Simulation summary

- CdPt (space group P4/mmm): r2SCAN total magnetic moment per atom 0.0 μB/atom
- gallium(III) phosphate (space group I41/amd): PBE cell volume per atom 10 Å^3/atom [expt.: GaPO4 (P3121): volume = 12.74 Å³/atom (293 K, diffraction)]
- NbMoRhAl (space group P4mm): PBEsol frequency of the lowest Γ-point optical mode (negative values denote imaginary frequencies) 67.17 cm-1
- hafnium(IV) sulfide (space group Pca21): r2SCAN hole conductivity effective mass (directional harmonic mean) 0.392 mₑ
- CrCl2 (space group P42/mnm): r2SCAN+rVV10 cell volume per atom 23 Å^3/atom [expt.: CrCl2 (Pnnm): volume = 22.88 Å³/atom (diffraction)]
- FeLiF4 (space group I41md): r2SCAN+U ρ_calc 3.58 g/cm3, energy relative to competing phases 2 meV/atom
- Al3Si5P2 (space group I-4m2): r2SCAN ρ_calc 2.25 g/cm3, energy of cohesion 4.31 eV atom⁻¹, density of states at the Fermi energy 0.093 per eV per atom
- As4Te3S3 (space group P21): an optimally tuned hybrid with spin-orbit coupling computed energy gap 1.8 eV
- ReTl2NCl4 (space group P4mm): r2SCAN with spin-orbit coupling Eg (r2SCAN+SOC) 0.88 eV
- 3R graphite (carbon), atomically thin sheet, 2L: PBEsol (remark: doubtful: it includes the strain energy of another functional's geometry) energy of cleavage 0.0 J/m2
- LaMn2B2 (space group I4/mmm): r2SCAN maximum atomic magnetic moment μ_max 2.25 Bohr magnetons, Js 0.71 T, modulus of the electron spin polarization P(EF) 38 %, min(E_non-FM) − EFM 36.3 meV per magnetic atom
- FeCsO2 (space group I-42d): HSE06 HSE06 band gap 4.77 eV